DFT results

DFT-LDA run on Al3P2Sb (P3m1) finished: volume per atom = 23 Å³/atom
r²SCAN+rVV10 run on TlOBr (Pmmn) finished: volume per atom = 23 Å³/atom
r²SCAN+U run on CaCo2O4 (Pmmn) finished: volume per atom = 11 Å³/atom
PET-MAD-S 1.6 (machine-learned potential) run on wurtzite MgS finished: volume per atom = 23 Å³/atom [measured: MgS (Fm-3m): volume 17.61 Å³/atom (diffraction)]
r²SCAN+D4 run on NOBr (Pnma) finished: volume per atom = 23 Å³/atom
DFT (PBE) run on zinc-blende InP (F-43m), -1.5% uniaxial strain along [001] finished: volume per atom = 26 Å³/atom [measured: unstrained InP (F-43m): volume 25.41 Å³/atom (diffraction)]
r²SCAN+rVV10 run on Pr3NbSb5 (P6_3/mcm) finished: volume per atom = 27 Å³/atom
r²SCAN+U run on NiFe3O6 (Pc) finished: volume per atom = 10 Å³/atom
Stillinger-Weber (force field) run on zinc-blende CdTe, +1% biaxial strain in the (001) plane finished: volume per atom = 35 Å³/atom [measured: unstrained CdTe (F-43m): volume 34.01 Å³/atom (diffraction)]
PET-MAD-S 1.6 (machine-learned potential) run on HfMoN2 (P-3m1) finished: volume per atom = 11 Å³/atom
DFT-LDA run on SrBaHf2O6 (P4/mmm) finished: volume per atom = 14 Å³/atom
r2SCAN meta-GGA run on TlTa(BO3)2 (R-3c) finished: volume per atom = 13 Å³/atom
r2SCAN meta-GGA run on CsSnO2F (P4/mmm) finished: volume per atom = 15 Å³/atom
r2SCAN meta-GGA run on NaCON (R-3c) finished: volume per atom = 11 Å³/atom
r²SCAN+rVV10 run on K2YbH2F2 (I4/mmm) finished: volume per atom = 20 Å³/atom
SevenNet-l3i5 (machine-learned potential) run on HfScN2 (P4/mmm), 1 + 1 superlattice finished: volume per atom = 12 Å³/atom
r2SCAN meta-GGA run on PbMn4Fe3O12 (Im-3) finished: volume per atom = 10 Å³/atom
vdW-DF-cx run on KBi (Imma) finished: volume per atom = 34 Å³/atom
r2SCAN meta-GGA run on ThNiH4 (F-43m) finished: volume per atom = 10 Å³/atom
r2SCAN meta-GGA run on Li2FeCrS4 (P2/m) finished: volume per atom = 16 Å³/atom
r2SCAN meta-GGA run on Pt (Fm-3m) finished: volume per atom = 15 Å³/atom [measured: volume 15.08 Å³/atom (diffraction)]
r2SCAN meta-GGA run on FeRh2 (I4/mmm) finished: volume per atom = 14 Å³/atom
r²SCAN+rVV10 run on ScHSe (P-6m2) finished: volume per atom = 14 Å³/atom
r²SCAN+rVV10 run on Na2RaCdAs2 (Pmc2_1) finished: volume per atom = 28 Å³/atom